O2 Sc2 Se1 (P-3m1)
functional: PBEsol
entropy at 298.15 K: 104.95 J/(mol K)

Ca1 Ir2 Ta2 (I4/mmm)
functional: r2SCAN
energy above hull: 0.0 meV/atom
cohesive energy: 7.05 eV/atom
states at Fermi level: 0.54 per eV per atom
unenhanced Sommerfeld coefficient: 6.40 mJ/(mol K²)
density: 12.7 g/cm³
formation energy with spin-orbit coupling: -0.616 eV/atom

Se2 W1 (C2/m)
functional: r²SCAN+rVV10
energy above hull: 97 meV/atom
cohesive energy: 5.12 eV/atom
states at Fermi level: 0.13 per eV per atom
unenhanced Sommerfeld coefficient: 0.87 mJ/(mol K²)
density: 8.80 g/cm³
formation energy with spin-orbit coupling: -0.502 eV/atom
experimental value: Se2 W1 (P63/mmc): cohesive energy 5.13 eV per atom (heats of formation), density 9.2 g/cm³, formation enthalpy -190 kJ/mol, or -0.64 eV per atom (at 298 K)

Cd1 Li4 (C2/m)
functional: r2SCAN
energy above hull: 0.0 meV/atom
cohesive energy: 1.62 eV/atom
states at Fermi level: 0.39 per eV per atom
unenhanced Sommerfeld coefficient: 4.65 mJ/(mol K²)
density: 2.49 g/cm³